Computed values

formula & symmetry & case & method & theoretical band gap [eV] & experimental value \\
\hline
Mg2CdZn2O5 & Imm2 & - & r2SCAN meta-GGA & 1.50 & - \\
ordered GeS₀.₅Se₀.₅ & Pmn2₁ & (010)-plane biaxial strain: +0.8% & HSE06@PBE & 1.61 & unstrained GeS0.5Se0.5 (alloy, Pnma): band gap 1.28 eV (optical absorption) \\
ordered HfS₀.₅Te₁.₅ & P3̄m1 & - & DFT (PBEsol) & 0.00 & - \\
Ba₃Pd₇In₂ & C2/m & (100)-oriented surface, film 9.4 angstroms in thickness & AM05 & 0.00 & - \\
ZnN₆ & P2₁/c & under biaxial strain of +1.5% in the (100) plane, other dimensions fixed & DFT-LDA & 3.45 & - \\
rock salt RbI & Fm3̄m & - & r2SCAN meta-GGA & 4.45 & band gap 6.1 eV (rocksalt) \\
KSeO2F & P21/m & - & MN15 & 7.18 & - \\
Cs₂EuH₄ & I4/mmm & - & HSE06 hybrid DFT & 2.06 & - \\
KCd2MnBr8 & P-1 & - & HSE06 hybrid DFT & 0.88 & - \\
FeIn2Te4 & I-42m & - & HSE06 hybrid DFT & 1.48 & - \\
CaAl2Se4 & I422 & - & PBE0 & 4.40 & - \\
YAuCuIn & F4̄3m & (110)-oriented surface, film 9.5 angstroms in thickness & rMS-RPBEl & 0.00 & - \\
Y2CuSe & Cmcm & - & HSE06 hybrid DFT & 0.00 & - \\
LaNbS₄ & I4₁/a & - & r2SCAN0 & 3.02 & - \\
LuAgSSe & R3̄m & - & r2SCAN-L & 1.64 & - \\
Ga₂AlNAs₂ & P3̄m1 & with the lattice vectors of In₂AlNAs₂ & HSE12 & 0.00 & - \\